According to r²SCAN, tetragonal BaPd2SbP (I4/mmm) has a bulk modulus of 77 GPa.
According to r²SCAN, tetragonal CuZn2InSe4 (I-42m) (T = 300 K) has a κ_L ∥ a (within one 100 nm grain) of 3.9 W m-1 K-1, an intragrain lattice thermal conductivity along b for a grain size of 100 nm of 3.9 W m-1 K-1 and a c-axis lattice thermal conductivity of a single 100 nm grain of 3.6 W m-1 K-1.
At the r²SCAN level, tetragonal B2AsP (P-4m2) shows a dE_g/dP of -7.0 meV/GPa, a computed ∂E_g/∂(ln V) of 1.08 eV, a computed change in the smallest direct energy gap per unit volumetric strain of 1.07 eV and a hydrostatic bulk modulus of 155 GPa.
According to DD-r2SCANH, hexagonal GdSH (P-6m2) has a computed band gap E_g of 2.2 eV.
Experimentally, ZnS (phase not stated) has a surface electron affinity of 3.9 eV (300 K). According to HSE06, 4H-ZnS(10-10) (terminated by a half-occupied layer of Zn2S2 over ZnS, from the bulk band edges) has an E_vac − E_CBM of 3.5 eV.
At the r²SCAN level, monoclinic Ca2RhSn2 (C2/m) shows a worst-axis resistivity scaling figure of merit ρ_0 × λ of 38.6 ×10⁻¹⁶ Ω m².
According to r²SCAN, hexagonal SmAuGe(10-10) (P6_3mc) (terminated by a half-occupied layer of Sm over AuGe) has a work function φ of 2.2 eV.
According to r²SCAN, Fe4O5 (Cmcm) has a calculated density of 5.73 g cm⁻³, a decomposition energy (negative if stable) of 90 meV/atom, an atomisation energy per atom of 5.16 eV/atom and a total DOS at the Fermi energy of 0.23 per eV per atom.
At the LDA level, BaSr3Mg2P4 (Cm) shows a directionally averaged hole effective mass (harmonic mean) of 0.475 m_e.
According to r2SCAN+rVV10, the α-cristobalite-type SiO2(101)/Au(001) interface has an interfacial distance of 2.54 Å.
According to r2SCAN+rVV10, recoil-free γ-ray resonance absorption by neptunium-237 in orthorhombic NpI2Cl3 (Imm2) has a chemical isomer shift of neptunium with respect to NpAl2 of -15 mm/s.
According to HSE06+BSE, CsTaN2 (Fd-3m) (on the lattice of CsVN2) has an index of refraction at 589 nm (excitons included) of 2.626.
According to r²SCAN, triclinic CuPO3F (P-1) has a hole effective mass m_h* at 3° from [100] of 17 m_e.
At the r²SCAN level, tetragonal Sr2Pt3ZnSi4 (P-4m2) shows a C_abs/V of a small sphere in water (400–700 nm) of 27 μm²/μm³ and a C_abs/V of a small sphere in water (700–1350 nm) of 6.0 μm²/μm³.
According to r2SCAN with HSE06 band edges, a nitrogen-on-oxygen substitution (N_O) in tetragonal Sr3Ga2O6 (I4/mmm) (8g site at (0, 0.5, 0.08)) has a number of unpaired electrons per defect of charge 0 of 1 and a number of unpaired electrons per defect of charge -1 of 0.00.
At the r²SCAN level, W/GaP(001) shows an energy per unit interface area of 1.91 J m⁻².
According to r²SCAN, rhombohedral ordered ZnTe0.2Se0.8 (R3m) (remark: signs depend on the cell's orientation) has a r33 Pockels coefficient of -3.20 pm/V, a r22 Pockels coefficient of 2.21 pm/V, a r13 Pockels coefficient of 1.44 pm/V and a r51 Pockels coefficient of 1.44 pm/V.
According to r²SCAN, AgInSn (P1) has a density of states at the Fermi level of 0.33 per eV per atom.
According to LDA, KLiHgS2 (I-4m2) has an electron effective mass m* of 0.17 m_e.
According to r2SCAN+rVV10, trigonal HgBi2 (P-3m1) has an average self-force constant of Hg of 31 N/m and an average self-force constant of Bi of 68 N/m.
According to LDA, Ni2CuAl3 (Cmmm) (at 20 GPa) has a density of electronic states g(E) within roughly 0.2 eV on either side of the Fermi level of 0.239 states/eV per atom.
In experiments on unstrained RbN3 (I4/mcm), the highest zone-centre phonon is 2008 cm⁻¹ (infrared). At the PBEsol level, tetragonal RbN3 (I4/mcm) (in the KN3 lattice) (remark: without LO-TO splitting) shows a highest phonon wavenumber at q = 0 (without LO–TO splitting) of 2117 cm-1.
According to r²SCAN, orthorhombic MgPd3O6 (Cmmm) has a B/G of 2.83, a longitudinal elastic wave velocity (v_l) of 6.56 km s⁻¹, a transverse acoustic velocity of 3.22 km s⁻¹, a mean sound velocity v_m of 3.61 km s⁻¹, a Debye temperature T_D of 484 K and a glass limit of κ_lat of 1.5 W m-1 K-1.
At the r2SCAN+U level, triclinic RbPuF5 (P-1) shows a formation energy relative to the convex hull of 16 meV/atom and a calculated density of 6.01 g cm⁻³.
According to PBEsol, tetragonal Mn4CoAl5 (P4/mmm) (biaxial ε_∥ = -0.5%, (001) plane) has a density of electronic states g(E) within roughly 0.2 eV on either side of the Fermi level of 0.467 states/eV per atom, a spin polarization ratio near the Fermi energy of -27.95 %, a largest atomic spin magnetic moment of 2.238 μ_B, a total energy per atom referenced to zero strain of 0.376 meV/atom and a direction-averaged in-plane stress σ_ip (positive for tension) of -0.980 GPa.
As measured, Ba(BrO3)2·H2O (C2/c) has a density of 3.99 g/cm³ (monoclinic, 298 K). According to r²SCAN, monoclinic Ba(BrO3)2·H2O (C2/c) has a formation energy relative to the convex hull of 98 meV/atom, an atomisation energy per atom of 3.26 eV/atom and a calculated density of 3.95 g cm⁻³.
According to SevenNet-l3i5 (machine-learned potential), orthorhombic TlNbO4 (Pnc2) has a min. optical phonon freq. at Γ (imag. as negative) of 77.76 cm-1.
At the r2SCAN+U shifted to the HSE06 gap level, trigonal Rb3V3O8 (P-3m1) shows a n(E ⊥ c) at 589 nm of 2.02 and a c-axis refractive index at 589 nm of 1.99.
According to r²SCAN, cubic Sr2InRuO6 (Fm-3m) has an electron occupation of the 2p subshell per oxygen atom of 5.1 and a DOS-weighted average of E − E_VBM over occupied O 2p states of -2.81 eV.
At the r²SCAN level, cubic Sc4MgCo (F-43m) shows an average Bader volume of Sc of 16.7 Å^3, an average Bader volume of Mg of 23.8 Å^3 and an average Bader volume of Co of 32.7 Å^3.
According to r2SCAN+SOC, tetragonal CrFeRu2 (P4/mmm) has a spin magnetization μ₀M of 0.18 T.
At the HSE06 level, tetragonal In2AlSb3 (I-4m2) shows a computed minimum vertical gap between the valence and conduction bands of 0.94 eV, a computed fundamental gap including spin–orbit effects of 0.70 eV and a computed direct band gap with SOC of 0.70 eV.